We ran DFT (r2SCAN) on Hf2SnC MAX phase [P63/mmc] (remark: without LO-TO splitting) and found that its maximum zone-center phonon frequency (no LO-TO splitting) is 583 cm-1.

When FrCeCl5 [Immm] is calculated with hybrid DFT (HSE06), the computed smallest direct gap is 2.95 eV, the computed E_gap with SO coupling is 2.79 eV and the computed direct band gap with SOC is 2.79 eV.

When orthorhombic BiLaF6 [No. 38] is calculated with DFT (r2SCAN), the ion-clamped dielectric constant (r²SCAN) is 3.04.

We ran DFT (r2SCAN) on a neutral Hf vacancy in Hf3Si2 [P4/mbm] (site 2a at 0 0 0, Hf-rich) and found that its unrelaxed defect formation energy is 3.68 eV.

When Sn3Sb2Se [P21/c] is calculated with r2SCAN+rVV10, the N(E_F) is 0.44 per eV per atom.

We ran DFT-LDA on Mg2Sc2Ni [I4/mmm] and found that its volume per atom is 18.9 Å³/atom.

When tetragonal Sn8MgLa2 [No. 123] is calculated with DFT (r2SCAN), the average partial charge on lanthanum by Bader partitioning is 1.34 e, the average partial charge on magnesium by Bader partitioning is 1.54 e and the average partial charge on tin by Bader partitioning is -0.53 e.

We ran DFT (r2SCAN) on the (11-20) surface of BeCd3S2Te2 [R3m] (6.3 Å film) and found that its CBM depth below vacuum is 3.77 eV.

We ran r2SCAN+SOC on trigonal ZnCdSe2 [No. 156] and found that its relaxation-time-normalized electrical conductivity of the undoped crystal parallel to the a axis at 600 K is 4.5e-05 ×10¹⁸ per Ω m s, its relaxation-time-normalized electrical conductivity of the undoped crystal parallel to the a axis at 900 K is 0.0037 ×10¹⁸ per Ω m s, its c-axis electrical conductivity per relaxation time σ/τ of the undoped material at 600 K is 4.3e-05 ×10¹⁸ per Ω m s and its c-axis electrical conductivity per relaxation time σ/τ of the undoped material at 900 K is 0.0036 ×10¹⁸ per Ω m s.

We ran DFT (r2SCAN) on monoclinic CdAg2SiSe3S [No. 8] and found that its modulus of rigidity is 15 GPa and its modulus of elasticity in tension is 42 GPa.

When cubic Ni6CuO8 [No. 225] is calculated with DFT (r2SCAN), the E_f is -1.02 eV atom⁻¹.

When BaPt4B [Pnma] is calculated with DFT (r2SCAN), the N(E_F) is 0.24 per eV per atom.

We ran DFT (r2SCAN) on monoclinic CoAs2 (cobalt diarsenide) [No. 14] and found that its elastic modulus c46 is -29.7 GPa.

We ran DFT-LDA on beta-elemental tin (+0.8% biaxial strain in the (100) plane) and found that its volume per atom is 26.2 Å³/atom. When unstrained Sn (I41/amd) is measured, the volume is 27.05 Å³/atom (diffraction).

We ran r2SCAN+SOC on holes in cubic Y3LaO6 [No. 206] and found that its (PF/τ)_max (300 K) is 9.9 ×10¹⁰ W/(m K² s), its (PF/τ)_max (600 K) is 14 ×10¹⁰ W/(m K² s) and its (PF/τ)_max (900 K) is 16 ×10¹⁰ W/(m K² s).

We ran r2SCAN+SOC on monoclinic C5H7N9 [No. 7] and found that its spin-splitting energy ΔE (VB) is 1 meV and its spin-splitting energy ΔE (CB) is 0.00 meV.